1. zircon-type LuPO4 (#141): an estimate of Ce³⁺'s light (PBEsol ΔSCF and a learned potential's force constants) estimated Stokes shift of Ce³⁺ 0.08 eV, estimated width of each of Ce³⁺'s two emission bands at 300 K 128 meV
2. yttrium aluminum oxide (Y3AlO6) (#36): an estimate of Ce³⁺'s light (r2SCAN+U ΔSCF and a learned potential's force constants) estimated Stokes shift of Ce³⁺ 0.37 eV, estimated width of each of Ce³⁺'s two emission bands at 300 K 256 meV
3. orthorhombic LuLaO3: an estimate of Ce³⁺'s light (r2SCAN+U ΔSCF and a learned potential's force constants) estimated Stokes shift of Ce³⁺ 0.31 eV, estimated width of each of Ce³⁺'s two emission bands at 300 K 219 meV
4. GdScO3 (Pnma): an estimate of Ce³⁺'s light (PBEsol ΔSCF and a learned potential's force constants) estimated Stokes shift of Ce³⁺ 0.47 eV, estimated width of each of Ce³⁺'s two emission bands at 300 K 275 meV